Task: estimate the r²SCAN+rVV10 result for rhombohedral GdBiS<sub>3</sub> (space group #161).
Answer: density 5.78 g/cm³, energy above competing phases 60 meV/atom and cohesive energy 4.58 eV/atom

Q: What does r²SCAN+rVV10 give for Y2GeI2 (space group P-3m1)?
A: The electron effective mass is 0.35 m_e.

When MgSO4(H2O)4 (leonhardtite, P21/c) is measured, the density is 2.0071 g/cm³ (X-ray density).
Q: What does r²SCAN+rVV10 give for triclinic MgSO<sub>4</sub>·4H<sub>2</sub>O (space group #1)?
A: The density is 2.10 g/cm³, the energy above competing phases is 16 meV/atom and the cohesive energy is 4.02 eV/atom.

Task: estimate the r2SCAN meta-GGA result for TiZn7 (space group Fm-3m).
Answer: magnetic moment 0.0 μB/atom

Task: estimate the r2SCAN meta-GGA result for trigonal InAuPdSb (space group #156).
Answer: volume 21 Å³/atom

Task: estimate the r2SCAN meta-GGA result for tetragonal Ga<sub>3</sub>AlP<sub>4</sub> (space group #115).
Answer: theoretical band gap 1.9 eV

Task: estimate the r²SCANh result for tetragonal lithium orthothiophosphate (Li<sub>3</sub>PS<sub>4</sub>) (space group #121).
Answer: formation energy -1.1 eV/atom

Task: estimate the r²SCAN+rVV10 result for rhombohedral KSb<sub>2</sub>O<sub>3</sub>Br (space group #160).
Answer: magnetic moment 0.0 μB/atom

Task: estimate the r2SCAN meta-GGA result for tetragonal Cu<sub>2</sub>TiAl (space group #139).
Answer: density 6.21 g/cm³, energy above competing phases 79 meV/atom, cohesive energy 4.27 eV/atom and states at Fermi level 0.65 per eV per atom

Q: What does vdW-DF-cx give for orthorhombic KInBr<sub>2</sub> (space group #59)?
A: The density is 3.67 g/cm³ and the energy above competing phases is 32 meV/atom.

Measurements on unstrained B (phase not stated) find a band gap of 1.6 eV.
Task: estimate the PBEsol+D3(BJ) result for alpha-boron (-2.4% biaxial strain in the (10-10) plane, other dimensions held).
Answer: theoretical band gap 1.2 eV

Task: estimate the r²SCAN+rVV10 result for Tl2Cu3O2(SO4)2 (space group P-1).
Answer: density 5.26 g/cm³, energy above competing phases 73 meV/atom and cohesive energy 4.18 eV/atom

Task: estimate the HSE06 hybrid DFT result for Nowotny–Juza lithium zinc phosphide.
Answer: formation energy -0.6 eV/atom

Task: estimate the r2SCAN meta-GGA result for B2 IrAl (space group #221) (remark: doubtful).
Answer: density of states within about 0.2 eV of the Fermi level 0.232 states/eV per atom

Task: estimate the r2SCAN meta-GGA result for Mn4Be3 (space group P6/mmm).
Answer: largest atomic moment 3.14 μB, magnetisation 0.00 T and size of the spin polarisation at Fermi level 0.0 %

When MnCoSb (F-43m) is measured, the saturation moment per atom is 1.33 μB (C1b).
Task: estimate the r2SCAN meta-GGA result for C1b MnCoSb.
Answer: largest atomic moment 3.68 μB, magnetisation 0.73 T, size of the spin polarisation at Fermi level 68 % and lead of parallel spins over the best other order 9 meV per magnetic atom

Q: What does r²SCAN+rVV10 give for tetragonal HfTaSe (space group #123)?
A: The density is 12.13 g/cm³, the cohesive energy is 6.76 eV/atom and the states at Fermi level is 0.582 per eV per atom.

Task: estimate the PET-OMAD-S (machine-learned potential) result for B6O (space group R-3m) (-3% biaxial strain in the (0001) plane).
Answer: mean lattice thermal conductivity at 300 K 235.1 W/(m K), lattice thermal conductivity across the c axis at 300 K 254.3 W/(m K), lattice thermal conductivity along the c axis at 300 K 196.7 W/(m K) and mean lattice thermal conductivity at 300 K with a single isotope of each element 278.3 W/(m K)

Task: estimate the GGA-PBEsol result for cubic Li<sub>8</sub>S<sub>3</sub>O (space group #221).
Answer: density 1.762 g/cm³, mean distance to the nearest neighbour 2.239 Å, lattice constant a 5.407 Å, mean distance from O to its 8 nearest neighbours 2.186 Å and mean distance from S to its 8 nearest neighbours 2.397 Å

Q: What does r²SCAN+U+rVV10 give for trigonal LiMnRuBr<sub>6</sub> (space group #149)?
A: The largest atomic moment is 4.53 μB, the magnetisation is 0.00 T and the lead of parallel spins over the best other order is -1.5 meV per magnetic atom.

Q: What does r2SCAN meta-GGA give for orthorhombic barium germanate (BaGeO<sub>3</sub>) (space group #19)?
A: The magnetic moment is 0.0 μB/atom.

In the lab, MoB2 (P6/mmm) shows a volume of 8.14 Å³/atom (diffraction).
Q: What does r2SCAN meta-GGA give for beta-MoB2 (space group R-3m)?
A: The volume is 9 Å³/atom.

Task: estimate the GGA-PBE result for hexagonal CsFeSiO<sub>4</sub> (space group #173).
Answer: theoretical least direct gap 1.81 eV

Q: What does HSE06 hybrid DFT give for HZO (HfZrO<sub>4</sub>) (space group #18)?
A: The theoretical least direct gap is 6.08 eV.

Task: estimate the r2SCAN meta-GGA result for rhombohedral PbLuS<sub>2</sub> (space group #166).
Answer: magnetic moment 0.0 μB/atom

Task: estimate the r²SCAN+D4 result for monoclinic NHCl<sub>4</sub> (space group #8).
Answer: theoretical band gap 2.6 eV

Task: estimate the r2SCAN meta-GGA result for orthorhombic Si<sub>2</sub>(CN<sub>2</sub>)N<sub>2</sub> (space group #41).
Answer: formation energy -0.8 eV/atom

Task: estimate the GGA-PBEsol result for cubic LiMgPdSn (space group #216).
Answer: formation energy -0.6 eV/atom

Q: What does r2SCAN meta-GGA give for 3R-CaSi2 (space group R-3m) (-2.4% uniaxial strain along [11-20])?
A: The density of states within about 0.2 eV of the Fermi level is 0.186 states/eV per atom, the mean Fermi velocity is 4.072 10⁵ m/s, the Drude plasma energy (mean over directions) is 2.162 eV, the resistivity times mean free path, ρλ (mean over directions) is 48.86 10⁻¹⁶ Ω m², the energy relative to the unstrained cell is 5.302 meV/atom and the uniaxial stress, positive in tension is -3.264 GPa.

Experiment gives BaS (Fm-3m) a smallest direct gap of 3.94 eV (NaCl type, single crystal, 2 K, direct gap at X point).
Task: estimate the GW (G0W0@PBE) result for NaCl-type barium sulphide.
Answer: theoretical smallest direct gap 3.622 eV

Task: estimate the DFT-LDA result for tetragonal AlB<sub>2</sub>N<sub>2</sub>P (space group #119).
Answer: formation energy -0.8 eV/atom

Task: estimate the HSE06 hybrid DFT result for LaPCl (space group P21/c).
Answer: theoretical band gap 1.4 eV